Calculated properties

DFT-PBEsol predicts that GaAl2P3 [I-4m2] has a bulk modulus of 86 GPa.

DFT-PBEsol gives TlLuS2 [R-3m] a bulk modulus of 54 GPa.

DFT-PBEsol gives cubic BAs [F-43m] a bulk modulus of 139 GPa. In experiments on it, the bulk modulus is 148 GPa (cubic).

DFT-r2SCAN gives CoBe5 [F-43m] a bulk modulus of 154 GPa.

DFT-PBEsol predicts that YScGaN3 [P3m1] ((0001)-plane biaxial strain: -0.75%) has a bulk modulus of 205 GPa.

DFT-r2SCAN gives NiBe4Al [F-43m] a bulk modulus of 149 GPa.

PET-OMAD-S (machine-learned potential) gives Cd4SeTe3 [P-4m2] a bulk modulus of 42 GPa.

DFT-r2SCAN gives strontium hydride bromide (SrHBr) [P4/nmm] a bulk modulus of 36 GPa.

DFT-PBEsol predicts that antifluorite dirubidium telluride has a bulk modulus of 13 GPa.

DFT-r2SCAN predicts that NaNi2As2 [I4/mmm] has a bulk modulus of 73 GPa.

r²SCAN+rVV10 gives Ba4Mo9S22 [Cm] a bulk modulus of 52 GPa.

DFT-PBEsol gives C15 TaV2 [Fd-3m] a bulk modulus of 213 GPa. In the lab, it shows a bulk modulus of 194 GPa (resonant ultrasound spectroscopy).